Simulation summary

* CrAm₃N₅ (I4/mcm): r2SCAN meta-GGA E_hull 0.0 meV per atom, cohesive energy per atom 4.94 eV atom⁻¹, electronic DOS g(E_F) 0.51 per eV per atom, bare linear specific-heat coefficient γ_b 10.80 mJ/(mol K²), ρ 11.91 g/cm^3, heat of formation with spin-orbit effects included -1.192 eV atom⁻¹
* Na2CaGdF8 (I-4m2): r2SCAN meta-GGA E_hull 60 meV per atom, cohesive energy per atom 4.75 eV atom⁻¹, electronic DOS g(E_F) 0.57 per eV per atom, bare linear specific-heat coefficient γ_b 16.1 mJ/(mol K²), ρ 4.11 g/cm^3
* Hf₂TaIr (P4/mmm): r2SCAN meta-GGA E_hull 113 meV per atom, cohesive energy per atom 7.45 eV atom⁻¹, electronic DOS g(E_F) 0.75 per eV per atom, bare linear specific-heat coefficient γ_b 7.08 mJ/(mol K²), ρ 16.34 g/cm^3, heat of formation with spin-orbit effects included -0.502 eV atom⁻¹
* Ta5Nb4 (Fmmm): r2SCAN meta-GGA E_hull 3 meV per atom, cohesive energy per atom 7.28 eV atom⁻¹, electronic DOS g(E_F) 1.26 per eV per atom, bare linear specific-heat coefficient γ_b 26.82 mJ/(mol K²), ρ 13.07 g/cm^3, heat of formation with spin-orbit effects included -0.007 eV atom⁻¹
* Ta₆CN₂ (P-31m): r2SCAN meta-GGA E_hull 21 meV per atom, cohesive energy per atom 8.12 eV atom⁻¹, electronic DOS g(E_F) 0.30 per eV per atom, bare linear specific-heat coefficient γ_b 6.30 mJ/(mol K²), ρ 15.46 g/cm^3, heat of formation with spin-orbit effects included -0.914 eV atom⁻¹
* ordered SrAg₃In₀.₅Ga₀.₅ (C2/m): r2SCAN meta-GGA E_hull 103 meV per atom, cohesive energy per atom 2.79 eV atom⁻¹, electronic DOS g(E_F) 0.31 per eV per atom, bare linear specific-heat coefficient γ_b 3.65 mJ/(mol K²), ρ 6.77 g/cm^3
* NiPt (P4/nmm): r2SCAN meta-GGA E_hull 70 meV per atom, cohesive energy per atom 5.23 eV atom⁻¹, electronic DOS g(E_F) 0.83 per eV per atom, bare linear specific-heat coefficient γ_b 3.92 mJ/(mol K²), ρ 16.14 g/cm^3, heat of formation with spin-orbit effects included -0.055 eV atom⁻¹; vs observed: NiPt (P4/mmm): formation enthalpy = -19 kJ/mol (298 K, calorimetry); Pt0.5Ni0.5 (alloy, disordered fcc, Fm-3m): Sommerfeld coefficient = 12.81 mJ/(mol K²) (polycrystal, disordered, low-temperature specific heat)
* full-Heusler Ru₂TiAl: r2SCAN meta-GGA E_hull 0.0 meV per atom, cohesive energy per atom 6.05 eV atom⁻¹, electronic DOS g(E_F) 0.88 per eV per atom, bare linear specific-heat coefficient γ_b 8.24 mJ/(mol K²), ρ 8.30 g/cm^3
* HfRhPdAl (F-43m): r2SCAN meta-GGA E_hull 39 meV per atom, cohesive energy per atom 5.80 eV atom⁻¹, electronic DOS g(E_F) 0.56 per eV per atom, bare linear specific-heat coefficient γ_b 5.28 mJ/(mol K²), ρ 10.87 g/cm^3, heat of formation with spin-orbit effects included -0.927 eV atom⁻¹
* Sc2Co2In (Immm): r2SCAN meta-GGA E_hull 106 meV per atom, cohesive energy per atom 4.27 eV atom⁻¹, electronic DOS g(E_F) 0.64 per eV per atom, bare linear specific-heat coefficient γ_b 7.60 mJ/(mol K²), ρ 6.26 g/cm^3
* La₂RhAgZn (P2₁/m): r2SCAN meta-GGA E_hull 34 meV per atom, cohesive energy per atom 4.04 eV atom⁻¹, electronic DOS g(E_F) 0.58 per eV per atom, bare linear specific-heat coefficient γ_b 6.80 mJ/(mol K²), ρ 7.50 g/cm^3
* La₂ScPt₃Ga₄ (P-4m2): r2SCAN meta-GGA E_hull 98 meV per atom, cohesive energy per atom 5.03 eV atom⁻¹, electronic DOS g(E_F) 0.60 per eV per atom, bare linear specific-heat coefficient γ_b 14.1 mJ/(mol K²), ρ 9.67 g/cm^3, heat of formation with spin-orbit effects included -0.990 eV atom⁻¹
* La₂FeRuSi₄ (Amm2): r2SCAN meta-GGA E_hull 18 meV per atom, cohesive energy per atom 5.40 eV atom⁻¹, electronic DOS g(E_F) 0.32 per eV per atom, bare linear specific-heat coefficient γ_b 6.00 mJ/(mol K²), ρ 6.04 g/cm^3
* Ti₂NbZn₂ (P-1): r2SCAN meta-GGA E_hull 115 meV per atom, cohesive energy per atom 3.84 eV atom⁻¹, electronic DOS g(E_F) 0.78 per eV per atom, bare linear specific-heat coefficient γ_b 9.15 mJ/(mol K²), ρ 6.66 g/cm^3
* MnVSe₄ (C2/m): r²SCAN+rVV10 E_hull 6 meV per atom, cohesive energy per atom 3.97 eV atom⁻¹, electronic DOS g(E_F) 0.31 per eV per atom, bare linear specific-heat coefficient γ_b 4.44 mJ/(mol K²), ρ 5.64 g/cm^3
* ordered ScAs₀.₂₅P₀.₇₅ (Cmmm): r2SCAN meta-GGA E_hull 4 meV per atom, cohesive energy per atom 5.31 eV atom⁻¹, electronic DOS g(E_F) 0.11 per eV per atom, bare linear specific-heat coefficient γ_b 0.50 mJ/(mol K²), ρ 3.75 g/cm^3
* CaYAu2Ga4 (Amm2): r2SCAN meta-GGA E_hull 11 meV per atom, cohesive energy per atom 3.73 eV atom⁻¹, electronic DOS g(E_F) 0.22 per eV per atom, bare linear specific-heat coefficient γ_b 4.08 mJ/(mol K²), ρ 8.67 g/cm^3, heat of formation with spin-orbit effects included -0.702 eV atom⁻¹
* Zr₂V₂Rh (I4/mmm): r2SCAN meta-GGA E_hull 53 meV per atom, cohesive energy per atom 5.56 eV atom⁻¹, electronic DOS g(E_F) 0.76 per eV per atom, bare linear specific-heat coefficient γ_b 8.95 mJ/(mol K²), ρ 7.44 g/cm^3
* Ta3B2As (P63/mmc): r2SCAN meta-GGA E_hull 66 meV per atom, cohesive energy per atom 7.26 eV atom⁻¹, electronic DOS g(E_F) 0.19 per eV per atom, bare linear specific-heat coefficient γ_b 2.64 mJ/(mol K²), ρ 12.82 g/cm^3, heat of formation with spin-orbit effects included -0.742 eV atom⁻¹
* Sc₂AuGa₃ (P3m1): r2SCAN meta-GGA E_hull 0.0 meV per atom, cohesive energy per atom 4.07 eV atom⁻¹, electronic DOS g(E_F) 0.20 per eV per atom, bare linear specific-heat coefficient γ_b 2.82 mJ/(mol K²), ρ 7.51 g/cm^3, heat of formation with spin-orbit effects included -0.751 eV atom⁻¹
* Nb (P-1): r2SCAN meta-GGA E_hull 174 meV per atom, cohesive energy per atom 6.26 eV atom⁻¹, electronic DOS g(E_F) 1.06 per eV per atom, bare linear specific-heat coefficient γ_b 2.49 mJ/(mol K²), ρ 8.32 g/cm^3; vs observed: Nb (bc cubic, Im-3m): density = 8.57 g/cm³ (293 K); Nb (bcc, Im-3m): cohesive energy = 721.3 kJ/mol (heat of sublimation), Sommerfeld coefficient = 7.8 mJ/(mol K²)
* Ti₄CrFe₃ (P4/mmm): r2SCAN meta-GGA E_hull 34 meV per atom, cohesive energy per atom 4.66 eV atom⁻¹, electronic DOS g(E_F) 0.50 per eV per atom, bare linear specific-heat coefficient γ_b 9.44 mJ/(mol K²), ρ 6.51 g/cm^3
* La₂Rh₃Bi₅ (Cmc2₁): r²SCAN+rVV10 E_hull 35 meV per atom, cohesive energy per atom 4.47 eV atom⁻¹, electronic DOS g(E_F) 0.39 per eV per atom, bare linear specific-heat coefficient γ_b 9.2 mJ/(mol K²), ρ 11.11 g/cm^3, heat of formation with spin-orbit effects included -0.567 eV atom⁻¹
* Zr₂FeRu (P4/mmm): r2SCAN meta-GGA E_hull 64 meV per atom, cohesive energy per atom 5.96 eV atom⁻¹, electronic DOS g(E_F) 0.41 per eV per atom, bare linear specific-heat coefficient γ_b 3.84 mJ/(mol K²), ρ 8.36 g/cm^3